Calculated properties

We ran r²SCAN+rVV10 on CsMn2AsS in Cmcm and found that its maximum on-site magnetic moment is 3.92 μB, its μ_0M_s is 0.00 T and its E(lowest non-FM order) − E(FM) is -470 meV per magnetic atom.
We ran r²SCAN+rVV10 on F2 I4 K2 Nb1 in I4/mmm and found that its maximum on-site magnetic moment is 0.39 μB, its μ_0M_s is 0.00 T and its E(lowest non-FM order) − E(FM) is -7 meV per magnetic atom.
We ran DFT-r2SCAN on intermetallic RuPd₂Be₂ in I4/mmm and found that its maximum on-site magnetic moment is 0.49 μB, its μ_0M_s is 0.12 T, its absolute spin polarisation at the Fermi level is 25 % and its E(lowest non-FM order) − E(FM) is 0.0 meV per magnetic atom.
We ran DFT-r2SCAN on Ni2MnSi in Fm-3m and found that its maximum on-site magnetic moment is 3.58 μB, its μ_0M_s is 1.10 T, its absolute spin polarisation at the Fermi level is 23 % and its E(lowest non-FM order) − E(FM) is 72 meV per magnetic atom.
We ran r²SCAN+U+rVV10 on FeBrCl2 in C2/c and found that its maximum on-site magnetic moment is 3.97 μB, its μ_0M_s is 0.00 T and its E(lowest non-FM order) − E(FM) is -129 meV per magnetic atom.
When WSiO4 in C2/m is calculated with r²SCAN+U, the maximum on-site magnetic moment is 0.60 μB, the μ_0M_s is 0.00 T and the E(lowest non-FM order) − E(FM) is -215 meV per magnetic atom.
We ran DFT-r2SCAN on the silver iron oxide Ag₂FeO₃ in C2 and found that its maximum on-site magnetic moment is 3.80 μB, its μ_0M_s is 0.61 T and its absolute spin polarisation at the Fermi level is 45 %.
We ran r²SCAN+U on Co1 F1 O1 in Pmn2₁ and found that its maximum on-site magnetic moment is 2.82 μB, its μ_0M_s is 0.00 T and its E(lowest non-FM order) − E(FM) is -233 meV per magnetic atom.
When MoReFeB2 in Cmmm is calculated with DFT-PBE, the maximum on-site magnetic moment is 1.73 μB, the μ_0M_s is 0.00 T, the absolute spin polarisation at the Fermi level is 0.0 % and the E(lowest non-FM order) − E(FM) is -29 meV per magnetic atom.
We ran DFT-r2SCAN on the nickel oxide Ni₄O₅ in C2/m and found that its maximum on-site magnetic moment is 1.76 μB, its μ_0M_s is 0.27 T, its absolute spin polarisation at the Fermi level is 99 % and its E(lowest non-FM order) − E(FM) is -143 meV per magnetic atom.
We ran DFT-PBE on Ti3Cu4 in I4/mmm and found that its maximum on-site magnetic moment is 0.29 μB, its μ_0M_s is 0.00 T, its absolute spin polarisation at the Fermi level is 0.0 % and its E(lowest non-FM order) − E(FM) is -1 meV per magnetic atom. In the lab, Ti3Cu4 (I4/mmm) shows an ordered moment of 0.17 μB (single crystal, for Ti, 5 K, single-crystal neutron diffraction).
When Ti6In2N in P-3m1 is calculated with DFT-r2SCAN, the maximum on-site magnetic moment is 0.41 μB, the μ_0M_s is 0.00 T, the absolute spin polarisation at the Fermi level is 0.0 % and the E(lowest non-FM order) − E(FM) is -10.2 meV per magnetic atom.
We ran DFT-r2SCAN on CeFe8Rh4 in I4/mmm and found that its maximum on-site magnetic moment is 3.11 μB, its μ_0M_s is 1.53 T and its absolute spin polarisation at the Fermi level is 50 %.
When the vanadium oxide VO₂ in Pca2₁ is calculated with DFT-PBE, the maximum on-site magnetic moment is 0.85 μB, the μ_0M_s is 0.43 T, the absolute spin polarisation at the Fermi level is 100 % and the E(lowest non-FM order) − E(FM) is 19 meV per magnetic atom.
When the europium titanium nitride EuTiN₂ in Fd3̄m is calculated with DFT-r2SCAN, the maximum on-site magnetic moment is 6.36 μB, the μ_0M_s is 1.59 T, the absolute spin polarisation at the Fermi level is 69 % and the E(lowest non-FM order) − E(FM) is 21 meV per magnetic atom.
We ran DFT-PBE on the lithium zinc manganese selenide LiZnMn₂Se₄ in I4̄ and found that its maximum on-site magnetic moment is 3.82 μB, its μ_0M_s is 0.00 T, its absolute spin polarisation at the Fermi level is 0.0 % and its E(lowest non-FM order) − E(FM) is -12.5 meV per magnetic atom.